DFT results

Crystal, Space group, System, Theory, Mean atomic volume [Å³/atom], measured
Cs2PdI4, I4/mmm, -, r2SCAN+rVV10, 49.0, -
YNaCl4, "P2/c, monoclinic", -, r2SCAN0, 27.3, -
CuZr2P, "P21/m, monoclinic", -, PBEsol, 16.6, -
ZrSi2N3, "P-3m1, trigonal", -, PBEsol, 9.2, -
NaK2IF2, "P21/m, monoclinic", -, r2SCAN, 25.9, -
IrNi, "I41/amd, tetragonal", -, PBE, 12.7, -
PrN2, "C2/c, monoclinic", -, r2SCAN, 14.4, -
LaSeI, "R-3m, rhombohedral", -, r2SCAN+D3, 37.6, -
BeAg2Cl4, "I-42m, tetragonal", -, r2SCAN+rVV10, 24.5, -
IrFe7, "Im-3m, cubic", -, r2SCAN, 12.2, -
MnAs2, "I212121, orthorhombic", -, r2SCAN+rVV10, 21.6, -
Zn9Mo, "Cmmm, orthorhombic", -, r2SCAN, 14.1, -
lead cyanamide (PbCN2), "R-3m, rhombohedral", -, PET-OMAD-S (machine-learned potential), 17.2, PbCN2 (Pna21): volume 15.75 Å³/atom (diffraction)
HgHf, "I41/amd, tetragonal", -, r2SCAN, 21.1, -
half-Heusler HfPtGe, F-43m, -, MACE-MPA-0 (machine-learned potential), 19.6, -
WAcN3, "R3c, rhombohedral", -, r2SCAN, 13.6, -
TaRb2SbO6, "Fm-3m, cubic", -, r2SCAN, 13.0, -
beta-TiFeH, Pmma, -, r2SCAN, 9.8, -
alpha-germanium telluride, -, -, SCAN, 26.4, GeTe (Fm-3m): volume 26.81 Å³/atom (diffraction)
hexagonal La2O2S, P-3m1, +4.5% biaxial strain in the (0001) plane, PET-OMAD-S+D3(BJ) (machine-learned potential), 20.0, unstrained La2O2S (P-3m1): volume 19.70 Å³/atom (diffraction)
LiB3N6, "P31m, trigonal", -, PBE, 13.2, -
NbAuI6, "P-31c, trigonal", -, r2SCAN+rVV10, 34.4, -
rhombohedral bismuth triiodide, -, -, r2SCAN+rVV10, 43.2, volume 42.23 Å³/atom (diffraction)
platinum (Pt), -, -, revPBE, 15.7, volume 15.08 Å³/atom (diffraction)